formula & method & unit cell volume [Å³] \\
\hline
FeSb (NiAs type, P63/mmc, Z = 2) & experiment & 74.25 \\
Li8CeO6 (R-3, hexagonal axes, 45 atoms per cell, X-ray diffraction) & experiment & 442 \\
MnSb2F12 (P-1, Z = 1, diffraction) & experiment & 215.5 \\
Y6Fe23 (Th6Mn23 type, Fm-3m, 116 atoms per cell) & experiment & 1780 \\
Li3PS4 (Pmn21, 16 atoms per cell, 298 K, time-of-flight neutron powder diffraction) & experiment & 312.3 \\
Nd4S3(Si2O7) (tetragonal, I41/amd, Z = 8, single crystal) & experiment & 2020 \\
Sb2O3 (Fd-3m, Z = 16, diffraction) & experiment & 1374 \\
H9C5N3Cl2 (P21/c, 76 atoms per cell, 296 K, diffraction) & experiment & 797.7 \\